Computed values

With HSE06 hybrid DFT, we obtain for a GaInP2(110) slab (Pmc2_1) (10.3 Å slab) a theoretical smallest direct gap of 2.083 eV. In experiments on bulk GaInP2 (alloy, F-43m), the band gap is 1.9 eV (295 K).
Calculations on MgSi2O5 (Cmcm) with HSE06 hybrid DFT yield a theoretical smallest direct gap of 6.806 eV.
Calculations on CuAlTe2 (I-42d) (+3% biaxial strain in the (100) plane) with DFT-LDA yield a theoretical smallest direct gap of 0.800 eV. Measurements on unstrained CuAlTe2 (chalcopyrite, I-42d) find a band gap of 2.06 eV (300 K).
With mTASK, we obtain for BiNaSSe (R3m) a theoretical smallest direct gap of 2.697 eV.
Calculations on chalcopyrite magnesium germanium phosphide (+2% biaxial strain parallel to (100)) with r2SCAN+D3(BJ)-ATM yield a theoretical smallest direct gap of 1.827 eV. Experimentally, unstrained MgGeP2 (sphalerite, F-43m) has a band gap of 2.0 eV.
Calculations on VNbLu2O8 (C2) with CAM-B3LYP yield a theoretical smallest direct gap of 7.360 eV and a median optical transition energy of 12.53 eV.
Calculations on Hf2CN4 (P-3m1) with DD-PBE0 yield a theoretical smallest direct gap of 3.833 eV.
Calculations on CsPo (Pbam) with r2SCAN meta-GGA yield a theoretical smallest direct gap of 1.064 eV.
With HSE12s, we obtain for CdTlF2Br (P4mm) a theoretical smallest direct gap of 4.169 eV.
With r2SCAN0, we obtain for InGaZnO4 (IGZO) (R3m) (-1% biaxial strain parallel to (0001)) a theoretical smallest direct gap of 4.029 eV. As measured, unstrained InGaZnO4 (R-3m) has a band gap of 3.5 eV (single crystal).
With WC, we obtain for CaF2 (calcium fluoride) (Fm-3m) (-0.75% strain applied along the [110] axis) a theoretical smallest direct gap of 7.571 eV. In the lab, unstrained CaF2 (fluorite, Fm-3m) shows a smallest direct gap of 11.7 eV (single crystal, Γ15-Γ1 interband transition, above exciton peak, reflection spectra).
Calculations on GaIn2AsSb2 (P3m1) with PBE0-1/3+SOC yield a theoretical smallest direct gap of 0.884 eV.